Simulation summary

formula  symmetry  case  method  remark  result  lab value
tetragonal Cu2CdS4  I4_1/a  -  PBEsol+DMFT  -  Sommerfeld coefficient 2.975 mJ/(mol K²)  -
BaLaRh2Ge2  P4mm  -  PBEsol+DMFT  -  Sommerfeld coefficient 7.854 mJ/(mol K²)  -
ScPt2Sn  Pmmn  -  r2SCAN  -  E_hull 74 meV atom⁻¹; E_coh 5.62 eV atom⁻¹; total DOS at the Fermi energy 0.50 per eV per atom; Sommerfeld constant without mass enhancement 4.72 mJ/(mol K²); D_calc 13.11 g/cc; formation energy E_f calculated with spin–orbit coupling (SOC) -0.919 eV atom⁻¹  -
Co2NiPd  P21/m  on the lattice of Co2NiCu  PBEsol+DMFT  -  Sommerfeld coefficient 60.72 mJ/(mol K²)  -
a-Al-Zr-La-O-N (cation ratio Al:Zr:La = 48:31:21, N/(N+O) = 0.13)  -  -  r2SCAN+rVV10  a learned potential made the glass  S_vib at T = 300 K 2.15 k_B per atom; vibrational zero-point energy 75.0 meV atom⁻¹  -
Ni6RhZn  P4/mmm  -  r2SCAN  -  E_hull 48 meV atom⁻¹; E_coh 4.41 eV atom⁻¹; total DOS at the Fermi energy 0.73 per eV per atom; Sommerfeld constant without mass enhancement 13.76 mJ/(mol K²); D_calc 9.59 g/cc  -
V2InC  P63/mmc  -  r2SCAN  -  E_hull 0.0 meV atom⁻¹; E_coh 5.28 eV atom⁻¹; total DOS at the Fermi energy 0.60 per eV per atom; Sommerfeld constant without mass enhancement 5.64 mJ/(mol K²); D_calc 7.17 g/cc  -
tetragonal Hf2MnFeIr2Al2  P-4m2  -  r2SCAN  -  E_hull 60 meV atom⁻¹; E_coh 5.96 eV atom⁻¹; total DOS at the Fermi energy 0.59 per eV per atom; Sommerfeld constant without mass enhancement 11.04 mJ/(mol K²); D_calc 12.25 g/cc; formation energy E_f calculated with spin–orbit coupling (SOC) -0.705 eV atom⁻¹  -
orthorhombic ZrCuGaAl  Pmmm  -  PBEsol  -  frequency of the lowest Γ-point optical mode (negative values denote imaginary frequencies) 104.1 cm⁻¹; mean linear thermal expansivity at 300 K 12.31 10⁻⁶/K; Grüneisen parameter at 300 K 1.827; isobaric heat capacity at 300 K 96.08 J/(mol K); standard entropy at 298.15 K 129.36 J/(mol K)  -
trigonal HfMoSi2C4  P3m1  -  PBEsol+DMFT  -  Sommerfeld coefficient 4.672 mJ/(mol K²)  -
orthorhombic AlAsO4 (aluminum arsenate)  Cmmm  -  r2SCAN, harmonic  -  r2SCAN first phonon gap ω_top/ω_bottom (no gap = 1) 1; r2SCAN zero-point vibrational energy 91.0 meV atom⁻¹; harmonic vibrational entropy at 298 K from r2SCAN 69.6 J/(mol K)  -
orthorhombic Ga2GeO5  Pnnm  -  r2SCAN  -  S_vib(50 K) 8.0 J/(mol K); S_vib(100 K) 32.0 J/(mol K); S_vib(200 K) 89.6 J/(mol K); S_vib(298 K) 140.8 J/(mol K); S_vib(600 K) 256.0 J/(mol K); S_vib(1000 K) 351.2 J/(mol K)  -
monoclinic BaNiP  P2_1/c  -  r2SCAN  -  E_hull 0.0 meV atom⁻¹; E_coh 4.37 eV atom⁻¹; total DOS at the Fermi energy 0.03 per eV per atom; Sommerfeld constant without mass enhancement 0.21 mJ/(mol K²); D_calc 5.59 g/cc  -
monoclinic NbW2CN2  Cm  -  PBEsol+DMFT  -  Sommerfeld coefficient 5.172 mJ/(mol K²)  -
orthorhombic Ca2Ag5Ga5  Pmmm  -  r2SCAN  -  E_hull 62 meV atom⁻¹; E_coh 2.99 eV atom⁻¹; total DOS at the Fermi energy 0.31 per eV per atom; Sommerfeld constant without mass enhancement 8.9 mJ/(mol K²); D_calc 6.94 g/cc  -
eta′-Cu6Sn5  -  -  r2SCAN  -  ρ(300 K) 8.19 g/cc; B_static 93 GPa; incompressibility at 0 K 91 GPa; incompressibility at 300 K 86 GPa; Cp at 300 K 277 J/(mol K); mass-specific heat capacity at 300 K 0.285 kJ/(kg K)  bulk modulus 84.4 GPa (ultrasonic pulse-echo), heat capacity 278.9 J/(mol K) (polycrystal, 295 K, differential scanning calorimetry); Cu6Sn5 (phase not stated): density 8.27 g/cm³